Calculated properties

Pnma Ni3B(011) on Fd-3m La2Hf2O7(110) / r²SCAN+rVV10 (remark: this method failed a lab check: work of separation) / interfacial work of separation: 1.23 J/m²
AlV₂C MAX phase (P6₃/mmc) / rev-vdW-DF2 / vL: 8.50 km s⁻¹ / transverse sound velocity: 5.23 km s⁻¹ / Debye characteristic temperature: 752 K; vs lab value: longitudinal speed of sound 7.989 km/s (polycrystal, ultrasonic speeds of sound), transverse speed of sound 4.913 km/s (polycrystal, ultrasonic speeds of sound), Debye temperature 696 K (211 MAX phase, from elastic constants)
monoclinic Pd₈Fe₂Ti (C2/m) / r²SCAN + SOC / orbital magnetic moment of titanium with spins along the b axis: -0.005 μB
monoclinic SrVO₅P (C2/c) / r²SCAN+U / μ0M: 0.24 T
tetragonal SnAlPd₆ (P4/mmm) / r2SCAN meta-GGA / orbital-resolved DOS at EF for Pd 4d (eV⁻¹ per Pd atom): 0.66 / orbital-resolved DOS at EF for Al 3p (eV⁻¹ per Al atom): 0.16 / orbital-resolved DOS at EF for Sn 5s (eV⁻¹ per Sn atom): 0.14 / orbital-resolved DOS at EF for Sn 5p (eV⁻¹ per Sn atom): 0.24
HoTaO4 (C2/c), F on O's site, site 8f at 0.16 0.29 0.66, in the growth that favours it most / r²SCAN with HSE06 band edges / defect formation enthalpy with the Fermi energy at midgap: -0.56 eV
cubic Ti₂Y₂Si₃ (I2₁3) / r2SCAN meta-GGA / magnetization M: 0.00 μB/atom
WCr2Pt8 (Immm) / r2SCAN meta-GGA / mean Bader effective charge QB of W: 1.48 e / mean Bader effective charge QB of Cr: 1.16 e / mean Bader effective charge QB of Pt: -0.47 e
cubic GaIrRuSi (F4̄3m) / r2SCAN meta-GGA / free-carrier plasma energy without interband screening: 4.39 eV / energy of the lowest plasmon mode: 20.06 eV / absorptance averaged over the solar spectrum in the opaque limit: 47 % / T_vis of a 10 nm film: 31 % / mean interband ε″ (800–2500 nm): 24
tetragonal AgLaOTe (P4/nmm), substitutional strontium impurity at the silver site (Sr_Ag), in the growth environment that most promotes this defect / r²SCAN with HSE06 band edges (remark: further charges may be stable) / E_f(q = +1, EF = E_VBM): 1.50 eV / E_f(q = 0, EF = E_VBM): 3.30 eV / E_f(q = -1, EF = E_VBM): 5.00 eV / E_f(q = -2, EF = E_VBM): 7.21 eV / E_f(q = -3, EF = E_VBM): 9.17 eV
tetragonal Zn₆CdMgS₈ (P4̄2m), substitutional mercury impurity at the zinc site (Hg_Zn) (site 1 of 3), substituted fraction x = 1/12 / DFT (PBEsol) / substitutional energy: 1.27 eV
monoclinic CdN₂H₆F₂ (C2/m) / r²SCAN+rVV10 / cadmium electric field gradient (Vzz): -16.0 ×10²¹ V/m² / ηQ(Cd): 0.42 / nitrogen electric field gradient (Vzz): -5.14 ×10²¹ V/m² / ηQ(N): 0.23 / magnitude of CQ(N): 2.54 MHz / highest N NQR frequency: 2.05 MHz
trigonal GaSiTe₃ (P3̄1m) / r²SCAN+rVV10 / gallium electric field gradient (Vzz): -0.24 ×10²¹ V/m² / ηQ(Ga): 0.00 / magnitude of CQ(Ga): 1.01 MHz / highest Ga NQR frequency: 0.503 MHz / silicon electric field gradient (Vzz): -2.66 ×10²¹ V/m² / ηQ(Si): 0.00
alpha-quartz SiO2 (P3221), N on O's site next to S on O's site / HSE06 hybrid DFT (remark: the host may rearrange around N_O–S_O(+3); N_O–S_O(+3) may not be converged; the host may rearrange around N_O–S_O(+2)) / E(+3/+2) - E_VBM: 0.14 eV / E_CBM - E(+3/+2): 7.65 eV
cubic BAs / HSE06+D3 / heat of formation: -0.14 eV/atom
MgZr8 (I4/mmm) / r2SCAN meta-GGA / heat of formation: 0.05 eV/atom
rhombohedral Zn₂SeTe (R3m), neutral tellurium antisite on the zinc site (Te_Zn) (next to 1 Se and 3 Te), simulation box of 28 atoms / HSE06 hybrid DFT / average outward breathing displacement of the defect's nearest neighbours: 0.277 Å / maximum host-atom displacement: 0.680 Å
tetragonal Pd₂PuLaAs₂O₂ (P4mm) / r2SCAN meta-GGA / magnetization M: 0.00 μB/atom
orthorhombic Pt₅Ni₃ (Cmmm) / HSE06 hybrid DFT / computed bandgap: 0.00 eV
rhombohedral Nb₄Hf (R3̄m) / PET-OMAD-S (machine-learned potential) / softest optical mode frequency at q = 0 (negative if unstable): 95.17 1/cm
triclinic P (P1̄), (1 0 0) surface plane / r²SCAN+rVV10 / γ_surf: 0.14 J/m²
CaMg₂Bi₂(0001)/potassium selenide (111) heterojunction / r²SCAN+rVV10 with HSE06 band edges / valence band discontinuity ΔEv (positive if higher in the film): 2.25 eV
orthorhombic Ag₂BaSiTe₂S₂ (Fmm2) / r²SCAN+rVV10 / nearest-neighbour bond length d(Si–S): 2.11 Å / nearest-neighbour bond length d(Si–Te): 2.52 Å / nearest-neighbour bond length d(Ag–Te): 2.75 Å / nearest-neighbour bond length d(Ba–S): 3.32 Å
rhombohedral Al₃InMg₂O₈ (R3̄m) / r2SCAN meta-GGA / softest optical mode frequency at q = 0 (negative if unstable): 150.1 1/cm / Tr(κL)/3 at 300 K: 22.11 W/m-K / κL (⊥ c, 300 K): 19.10 W/m-K / lattice thermal conductivity κL along c at 300 K: 28.13 W/m-K / mean κ_lat of the monoisotopic crystal at T = 300 K: 22.29 W/m-K
Rh6In2C (Fm-3m) / r2SCAN meta-GGA / interband contribution to ε2 at 3 eV: 12 / interband contribution to ε2 at 5 eV: 7.8
Bi2MgS4 (C2/m), (31-2) surface, ending in S over Bi, from the bulk band edges / HSE06 hybrid DFT / surface ionization potential: 5.62 eV
CsIrTe2 (P63/mmc) / HSE06 hybrid DFT / average volume per atom: 30.6 Å³/atom
monoclinic V₂CrS₄ (C2/m), (1 0 0) surface plane, S-terminated, with Cr beneath and, on the other side, S-terminated, with V beneath / r2SCAN meta-GGA / average surface formation energy: 1.35 J/m² / average tensile surface stress (τ11 + τ22)/2: 0.3 N/m
orthorhombic Pt₃Ru₃Ta₂ (Pmmm), 99Ru Mössbauer effect / r2SCAN meta-GGA / mean IS (vs. metallic Ru): -0.17 mm/s
orthorhombic Cs₄F₃Br (Pmmm) / PET-MAD-S 1.6 (machine-learned potential) / heat of formation: -2.61 eV/atom
LaAlSe2 (Cm), at 6 GPa / HSE06 hybrid DFT / cell length a: 8.130 Å / unit-cell parameter b: 8.212 Å / unit cell dimension c: 5.811 Å / mass density: 5.921 g/cm3 / ⟨dNN⟩: 2.581 Å / shortest Al–neighbor distance in the first coordination shell: 2.386 Å
hexagonal Zr₃B₄P (P6̄m2) / r2SCAN meta-GGA / mass density: 5.91 g/cm3 / formation energy ΔEcp relative to the most competing phases: 119 meV atom⁻¹ / cohesive energy (E_coh): 6.71 eV/atom / electronic DOS g(EF): 0.21 per eV per atom